Computed values

Ca₂Zn₃SiP₂ (P6₃/mmc)
functional: r2SCAN
atomic volume: 19.8 Å³/atom

BaIn₄ (I4/mmm)
functional: r2SCAN+rVV10
atomic volume: 29.7 Å³/atom

SD-Li₂PO₂N
functional: HSE06
atomic volume: 9.5 Å³/atom

lithium monouranate (C2/m)
functional: r2SCAN
atomic volume: 12.6 Å³/atom
lab value: Li2UO4 (Pnma): volume = 11.73 Å³/atom (diffraction)

Pt2Al3 (P-3m1), at 5 GPa
functional: r2SCAN
atomic volume: 15.5 Å³/atom

CsMnTiBr₆ (P312)
functional: r2SCAN+U+rVV10
atomic volume: 36.2 Å³/atom

Bi₃IrI₂ (C2/m)
functional: r2SCAN+rVV10
atomic volume: 32.4 Å³/atom

Ag₄AuSbTe₄ (Cc)
functional: r2SCAN+rVV10
atomic volume: 26.6 Å³/atom